Computed values

Calculations on scheelite-type barium molybdate(VI) with DFT (r2SCAN) yield an ω_max(Γ) without LO-TO splitting of 908 cm^-1, a Raman shift of the strongest line from 700 to 1400 cm⁻¹ of 908 cm^-1, a Raman scattering efficiency of the strongest peak in the 700–1400 cm⁻¹ range of 246.2 10⁻⁹ per cm and steradian, an area of the most intense Raman band in the 700–1400 cm⁻¹ range as a percentage of the full-spectrum area of 32 % and a total Raman scattering efficiency in the 700–1400 cm⁻¹ range (excluding LO modes) of 344.5 10⁻⁹ per cm and steradian. As measured, it has a highest zone-centre phonon of 892 cm⁻¹ (spontaneous Raman).